Simulation summary

formula	space group	case	theory	remark	result	measured
In2Al3P4Sb	R3m	+2% biaxial strain in the (11-20) plane, other dimensions held	PBEsol	-	theoretical energy gap 0.21 eV	-
GeAs2Se4	R-3m, #166	p-type carriers	r2SCAN + SOC	The undoped crystal's own electrons and holes change the coefficient by 10 μV/K or more up to 10¹⁸ per cm³ at 600 K and up to 10¹⁹ at 900 K, and the second set's often at heavier doping and lower temperature too. Those values, of which some even have their sign reversed, hang on the gap, and on giving electrons and holes the same relaxation time. r2SCAN usually makes a gap too narrow. HSE06 gives these bands a gap of 0.75 eV	Seebeck coefficient S at T = 600 K and doping concentration 1e+18 cm⁻³ 499 uV/K; Seebeck coefficient S at T = 600 K and doping concentration 1e+19 cm⁻³ 474 uV/K; Seebeck coefficient S at T = 600 K and doping concentration 1e+20 cm⁻³ 283 uV/K; Seebeck coefficient S at T = 600 K and doping concentration 1e+21 cm⁻³ 114 uV/K	-
Mn6(PO4)4·H2O	Cc	-	r2SCAN+U	-	formation enthalpy -2.30 eV/atom	-
Ta2PdS6	C2/m, #12	-	HSE06 + SOC	-	undoped conductivity-to-relaxation-time ratio in the third most conductive principal direction at 300 K 0.00077 ×10¹⁸ per Ω m s; undoped conductivity-to-relaxation-time ratio in the third most conductive principal direction at 600 K 0.032 ×10¹⁸ per Ω m s; undoped conductivity-to-relaxation-time ratio in the third most conductive principal direction at 900 K 0.13 ×10¹⁸ per Ω m s	-
tetragonal zirconia	-	O_i defect, under the most favorable growth conditions for the defect	r2SCAN with HSE06 band edges	-	defect formation energy at the valence band maximum (q = -2) 7.90 eV	-
BaCa2I6	R-3m, #166	-	rVV10	-	minimum optical phonon frequency ω_min at the Γ point (imaginary modes negative) 16.53 cm^-1	-
CrRhSbO6	P4_2nm, #102	-	r2SCAN+U	-	Vzz at the Cr nucleus 1.36 ×10²¹ V/m²; Cr quadrupolar asymmetry parameter ηQ 0.54; Cr quadrupolar coupling constant CQ (absolute value) 4.93 MHz; position of the highest-frequency peak in the chromium NQR spectrum 2.58 MHz; Vzz at the Rh nucleus -10.9 ×10²¹ V/m²; Rh quadrupolar asymmetry parameter ηQ 0.23	-
CsRbK2ZnSb2	R3m, #160	-	PET-OMat-S (machine-learned potential)	-	formation enthalpy -0.43 eV/atom	-
BeCN2	I-4m2	-2% uniaxial strain along [001]	HSE06+BSE	doubtful: the reference from which the result counts may be unsound	ground-state direct-exciton binding energy 1.185 eV	-
BaPdPb3	I4mm, #107	-	HSE06	-	mean atomic volume 30.0 Å3/atom	-
In2ZrBr6	P4/mnc	-	r2SCAN+rVV10	-	valence-band separation Ev1 − Ev2 0.00 eV	-
InGa7N8	Cm	-	r2SCAN	-	percent change in lattice parameter a per 1% change in volume 0.32; axial strain εb (%) at a volume strain of 1% 0.34; percent change in lattice parameter c per 1% change in volume 0.33	-
BaV2O5(SeO3)	Pnma, #62	-	BLYP	-	theoretical energy gap 1.82 eV	band gap 2.13 eV (powder, UV-vis diffuse reflectance)
NiCuIn4	P4/mmm, #123	-	r2SCAN	-	minimum optical phonon frequency ω_min at the Γ point (imaginary modes negative) 73.42 cm^-1	-
barium azide	P2_1/m, #11	S_N defect, defect on 2e at 0.78, 0.25, 0.58, at the chemical potentials of the phases the host would decompose to	r2SCAN with HSE06 band edges	further charges may be stable	defect formation energy at mid-gap 3.59 eV	-
La3Si2O8Cl	C2/c	-	r2SCAN	-	Pugh's ratio B/G 2.41; vl 5.75 km/s; S-wave velocity VS 2.97 km/s; mean sound velocity vm 3.33 km/s; Debye temperature 403 K; κph,min 1.1 W/m·K	-
Hf2Cu/diamond(111) contact	-	-	r2SCAN	-	areal energy density of the interface 2.07 J/m²	-
Ga2IrO6	P321, #150	transition: Néel	HSE06 fit to orders	-	molecular-field Néel point (HSE06 fit to ordered spin states) 169 K; paramagnetic Curie temperature θp by energy-mapping analysis with HSE06 -127 K; magnon bandwidth from HSE06 energy mapping 30 meV; HSE06 magnon velocity vm by the energy-mapping method 5.5 km/s	-
Ti6InSb2	P-62m, #189	-	r2SCAN	-	ε′(633 nm) -0.40; ε2 at 633 nm 15	-
β-gallium oxide	-	migration of the Sn_Ga–V_Ga pair, charge state -2	RPA+ on HSE06's orbitals	r2SCAN's barrier changed by -0.33 eV from the smaller supercell to the larger, so it may not be converged in the cell's size; r2SCAN's value in the smaller cell, where this and the later corrections are taken, differs from the larger cell's by 0.33 eV; this method missed its lab check	[0 1 0] migration barrier 2.87 eV	-
FeGa2SeS3	P1	-	r2SCAN	-	largest sphere-integrated spin magnetisation 3.29 μ_B	-
Li3LaAs2	P-3m1, #164	-	PET-OMat-S (machine-learned potential)	-	minimum optical phonon frequency ω_min at the Γ point (imaginary modes negative) 104.2 cm^-1	-
KZn4(BO3)3	P2/c, #13	-	revPBE	-	unit-cell parameter a 7.105 Å; cell parameter along the b axis 5.081 Å; c 12.998 Å; interaxial angle β 94.61 deg	-
Ca3MgGe2Te2O14	C2/m, #12	-	G0W0@r2SCAN (with r2SCAN's spin-orbit coupling added)	-	smallest direct bandgap in single-shot GW (G₀W₀) with spin–orbit effects 4.96 eV; smallest vertical gap minus band gap by single-shot GW including spin-orbit effects 0.30 eV	-
CaAl2O(BO3)2	R-3c	-	r2SCAN	-	u_rms,∥c(O, 298 K) 0.119 Å; rms displacement of O perpendicular to c at 298 K 0.097 Å	-
Fe4C3O	R-3m, #166	-	HSE06	doubtful: the cell isn't fully relaxed	mean atomic volume 9.2 Å3/atom	-
BiIn2CrO6	R3, #146	-	r2SCAN+U	-	mean atomic volume 12.8 Å3/atom	-
La6P2N	P21/c	-	r2SCAN+rVV10	-	magnetic moment 0.05 Bohr magnetons per atom	-
Fm-3m CoO(100) on P63/mmc AgCoO2(10-10)	-	-	r2SCAN+rVV10	-	work of separation 1.22 J/m²; smallest cross-interface atomic separation 2.07 Å; interfacial dipole energy -0.78 eV	-
Na6CdCl8	Fm-3m, #225	Cd_Na defect	r2SCAN with HSE06 band edges	-	free-to-bound emission linewidth at 300 K (hole capture in charge state 0) 0.69 eV	-
Au5Bi2	C2/m, #12	-	r2SCAN	-	resistivity–mean free path product along the worst axis 29.1 ×10⁻¹⁶ Ω m²	-
cubic KCl(100) on top of tetragonal NaMgAs(001)	-	-	r2SCAN+rVV10	-	work of separation 0.537 J/m²; smallest cross-interface atomic separation 2.67 Å; interfacial dipole energy 0.0990 eV	-